Calculated properties

We ran HSE on a complex of gallium substituting for hafnium and aluminum substituting for zirconium (Ga(Hf)–Al(Zr)) in HZO (Pc) (ordered alloy structure) (remark: the host may rearrange around Al_Zr–Ga_Hf(0)) and found that its E(2−/0) - E_VBM is 1.39 eV and its E_CBM - E(2−/0) is 4.19 eV.
When MgCuAu₄Al₂ intermetallic (R3̄m) is calculated with r²SCAN, the number of 3d electrons per copper atom in filled states is 9.8, the mean energy of the filled copper 3d states measured from the Fermi level is -2.80 eV, the number of 5d electrons per gold atom in filled states is 9.7, the mean energy of the filled gold 5d states measured from the Fermi level is -5.58 eV, the number of 3p electrons per aluminum atom in filled states is 2.8 and the mean energy of the filled aluminum 3p states measured from the Fermi level is -4.32 eV.
We ran r²SCAN+SOC on conduction electrons in strontium tin telluride SrSnTe₂ (P4/mmm) (remark: The undoped crystal's own electrons and holes change the coefficient by 10 μV/K or more up to 10¹⁸ per cm³ at 600 K and up to 10¹⁹ at 900 K, and the second set's often at heavier doping and lower temperature too. Those values hang on the gap, and on giving electrons and holes the same relaxation time. r2SCAN usually makes a gap too narrow. HSE06 gives these bands a gap of 0.50 eV) and found that its maximum power factor per unit relaxation time (PF/τ) at 300 K is 24 ×10¹⁰ W/(m K² s), its maximum power factor per unit relaxation time (PF/τ) at 600 K is 84 ×10¹⁰ W/(m K² s) and its maximum power factor per unit relaxation time (PF/τ) at 900 K is 160 ×10¹⁰ W/(m K² s).
When the zinc scandium sulfide ZnSc₂S₄ (Pnma) is calculated with r²SCAN, the principal EFG component Vzz at the Zn site is 1.16 ×10²¹ V/m², the (Vxx − Vyy)/Vzz at the Zn site is 0.99, the absolute value of eQV_zz/h at the zinc nucleus is 3.43 MHz and the highest Zn NQR frequency is 0.908 MHz.
When Ca2AgSi2 (C2/m) is calculated with r²SCAN (remark: metallic, and in good metals electrons carry most of the heat), the K/G is 1.46, the longitudinal elastic wave velocity (vl) is 5.56 km/s, the transverse acoustic velocity is 3.33 km/s, the average sound velocity is 3.68 km/s, the θ_Debye is 391 K and the κph,min is 0.86 W/m-K.
We ran r²SCAN on cobalt antimony sulfide (P2₁3) and found that its number of 3p electrons per sulfur atom in filled states is 4.6 and its VBM-referenced center of mass of the occupied S 3p partial DOS is -4.15 eV.
When Cs2URu3O12 (R-3m) is calculated with r²SCAN, the absolute value of eQV_zz/h at the ruthenium nucleus is 89.9 MHz and the highest Ru NQR frequency is 25.9 MHz.
When GdVO4 (I41/amd) is calculated with r²SCAN, the volume V at T = 300 K is 13.84 Å^3/atom, the ρ(300 K) is 5.44 g/cm³ and the bulk modulus without zero-point or thermal effects is 132 GPa. Measurements on GdVO4 (I41/amd) find a volume of 13.63 Å³/atom (diffraction), a density of 5.47 g/cm³ (single crystal) and a bulk modulus of 114.6 GPa (powder, ultrasonic measurements).
We ran r²SCAN shifted to the HSE06 gap on the barium vanadium oxide BaV₈O₂₁ (P1̄) and found that its calculated absorption threshold measured from the band-gap energy is 0.54 eV, its absorption threshold for vertical transitions at α = 10 μm⁻¹ is 3.70 eV, its direct contribution to the absorption coefficient at 589 nm is 0.00 per μm and its ideal solar cell efficiency η (thickness L = 0.5 μm, direct absorption) is 4.5 %.
We ran r²SCAN+U on the magnesium cobalt iron oxide Mg₁₄CoFeO₁₆ (Pmmm) and found that its nearest-neighbour Mg–O distance is 2.06 Å, its nearest-neighbour Co–O distance is 2.08 Å and its nearest-neighbour Fe–O distance is 2.10 Å.
We ran r²SCAN on La₂Cu₇Ga₃ intermetallic (P2/m) and found that its Fermi-level density of states is 0.43 per eV per atom.
When the chromium sulfide Cr₇S₈ (C2/m) (at the lattice parameters of Cr₇Se₈) is calculated with v2-sregTM, the net spin moment is 1.6 Bohr magnetons per atom.
When the niobium tungsten aluminum carbide Nb₃WAl₂C₂ (P3m1) is calculated with vdW-DF-cx, the volume per atom is 14 Å^3/atom.
We ran r²SCAN+rVV10 on the lithium neptunium chloride LiNpCl₆ (R3̄) and found that its in-plane (ab) hole effective mass is 4.6 m_0.
We ran r²SCAN+U on the indium aluminum chromium oxide In₂AlCrO₆ (R3) and found that its energy above the hull (EAH) is 53 meV per atom and its ρ is 6.34 g/cm³.
When the strontium nickel cobalt fluoride SrNiCoF₆ (P3̄1c) (T = 300 K) is calculated with r²SCAN+U, the lattice thermal conductivity along the a axis is 4.0 W/m-K, the b-axis lattice thermal conductivity is 4.0 W/m-K and the c-axis lattice thermal conductivity is 3.3 W/m-K.
When the strontium vanadium fluoride SrVF₆ (P1̄) is calculated with r²SCAN+U, the principal EFG component Vzz at the Sr site is 3.38 ×10²¹ V/m², the (Vxx − Vyy)/Vzz at the Sr site is 0.69, the absolute value of eQV_zz/h at the strontium nucleus is 24.9 MHz, the highest Sr NQR frequency is 3.99 MHz, the principal EFG component Vzz at the V site is 10.1 ×10²¹ V/m² and the (Vxx − Vyy)/Vzz at the V site is 0.50.
When a (010) slab of potassium aluminum bromide KAl₂Br₇ (P2₁/c) (top layer 2 Br, then KBr₂) is calculated with r²SCAN+rVV10, the specific surface energy is 0.1 J/m2.
When the (0001) CuSbS₃ surface (R3̄) (top layer 3 S, then Cu) is calculated with r²SCAN+rVV10, the E_cleav is 22.2 meV/Å^2 and the scalar surface stress ½ Tr f (positive if tensile) is 0.1 N/m.
When americium antimonide (Fm3̄m) is calculated with r²SCAN+rVV10, the imaginary part of the interband dielectric function at 0.5 eV is 23, the imaginary part of the interband dielectric function at 0.75 eV is 8.7, the imaginary part of the interband dielectric function at 1 eV is 5.8, the imaginary part of the interband dielectric function at 1.25 eV is 23, the imaginary part of the interband dielectric function at 1.5 eV is 11 and the imaginary part of the interband dielectric function at 2 eV is 6.5.
We ran r²SCAN on the 121Sb Mössbauer spectrum of NiGeSbO6 (P-31c) and found that its Sb Mössbauer isomer shift with respect to InSb is 7.76 mm/s, its signed quadrupole coupling constant (QCC) of Sb is -3.30 mm/s, its principal EFG component Vzz at the Sb site is 7.53 ×10²¹ V/m² and its (Vxx − Vyy)/Vzz at the Sb site is 0.80.
When a (100) slab of rubidium platinum arsenide Rb₂PtAs₂ (Cmcm) (9.9 Å thick) is calculated with GGA-PBEsol, the specific surface energy is 0.3 J/m2.
When U₂Ga₃Al intermetallic (P6₃/mmc) is calculated with r²SCAN, the nearest-neighbour spacing d(U–U) is 2.60 Å, the nearest-neighbour spacing d(Ga–Ga) is 2.67 Å and the nearest-neighbour Ga–Al distance is 2.69 Å.
When NaLi2CoH6 (P-3m1) is calculated with r²SCAN, the m*_DOS (electrons) is 1.6 m_0, the Nc at 300 K is 5e+19 per cm³, the energy separation between the two lowest conduction bands is 1.73 eV, the valence-band hole effective mass is 34 m_0, the density of states effective mass of holes is 46 m_0 and the effective density of states for holes at T = 300 K is 7.9e+21 per cm³.